First-principles data

1. YCr4Al8 (I4/mmm): DFT-r2SCAN average volume per atom 16.2 Å3/atom
2. MnBr2 (P42/nmc): r2SCAN+U+rVV10 average volume per atom 30.6 Å3/atom
3. hexagonal LuAuBe (No. 194): DFT-r2SCAN average volume per atom 17.9 Å3/atom
4. orthorhombic OsS2 (No. 58): DFT-PBEsol average volume per atom 15.2 Å3/atom; vs expt.: OsS2 (Pa-3): volume 14.79 Å³/atom (diffraction)
5. B2 MoW (No. 221): EAM (force field) average volume per atom 15.9 Å3/atom
6. zinc-blende BN: GFN1-xTB (tight binding) average volume per atom 5.9 Å3/atom; vs expt.: volume 5.91 Å³/atom (diffraction)
7. orthorhombic Hf(SO4)2·4H2O (No. 70): r2SCAN+rVV10 average volume per atom 8.8 Å3/atom; vs expt.: volume 8.96 Å³/atom (100 K, diffraction)
8. InTaS2 (P-6m2): r2SCAN+rVV10 average volume per atom 20.5 Å3/atom
9. hexagonal Sr2Pt2I (No. 194): r2SCAN+rVV10 average volume per atom 30.1 Å3/atom
10. NaErO2 (R-3m): DFT-r2SCAN average volume per atom 13.3 Å3/atom; vs expt.: volume 13.72 Å³/atom (diffraction)
11. rhombohedral Y2GeI2 (No. 166): r2SCAN+rVV10 average volume per atom 32.6 Å3/atom
12. Cu2Sb (P4/nmm): DFT-r2SCAN average volume per atom 16.1 Å3/atom; vs expt.: volume 16.28 Å³/atom (diffraction)